Benchmark for filled skutterudite EuOs4Sb12

### Net moment
| source | value | notes |
|---|---|---|
| revPBE | 0.361 μB/atom | calculated |
| r2SCAN+D4 | 0.338 μB/atom | calculated |
| BLYP | 0.365 μB/atom | calculated |
| revPBE+D3 | 0.365 μB/atom | calculated |
| PBEsol+U | 0.396 μB/atom | calculated |
| GGA-PBE | 0.359 μB/atom | calculated |
| PBE+D3 | 0.364 μB/atom | calculated |
| LAK | 0.297 μB/atom | calculated |
| r2SCAN+D3 | 0.339 μB/atom | calculated |
| DFT-LDA | 0.366 μB/atom | calculated |
| RPBE | 0.36 μB/atom | calculated |
| PBE+U | 0.392 μB/atom | calculated |
| r²SCAN | 0.336 μB/atom | calculated |
| GGA-PBEsol | 0.364 μB/atom | calculated |
| expt. | 0.353 μB | saturation moment per atom, filled skutterudite, single crystal, printed per Eu |

### Lattice constant a
| source | value | notes |
|---|---|---|
| r²SCAN | 9.372 Å | calculated |
| HSEsol | 9.247 Å | calculated |
| BLYP | 9.634 Å | calculated |
| r2SCAN0 | 9.286 Å | calculated |
| HSE | 9.315 Å | calculated |
| LAK | 9.525 Å | calculated |
| GGA-PBEsol | 9.311 Å | calculated |
| r2SCAN+D3 | 9.324 Å | calculated |
| DFT-LDA | 9.251 Å | calculated |
| HSE06+D3 | 9.185 Å | calculated |
| GGA-PBE | 9.433 Å | calculated |
| r2SCANh | 9.332 Å | calculated |
| PBE0 | 9.31 Å | calculated |
| revPBE+D3 | 9.274 Å | calculated |
| expt. | 9.319 Å | X-ray diffraction |
| expt. | 9.325 Å | single crystal, 296 K, single-crystal X-ray diffraction |

### Debye temperature
| source | value | notes |
|---|---|---|
| r2SCAN0 | 311 K | calculated |
| revPBE+D3 | 261 K | calculated |
| HSE | 298 K | calculated |
| r2SCANh | 297 K | calculated |
| r²SCAN | 275 K | calculated |
| HSEsol | 302 K | calculated |
| GGA-PBE | 252 K | calculated |
| r2SCAN+D4 | 275 K | calculated |
| revPBE | 250 K | calculated |
| DFT-LDA | 263 K | calculated |
| GGA-PBEsol | 259 K | calculated |
| PBE0 | 300 K | calculated |
| PBE+D3 | 258 K | calculated |
| RPBE | 249 K | calculated |
| expt. | 304 K | filled skutterudite, single crystal, calorimetric, fitted together with an Einstein mode |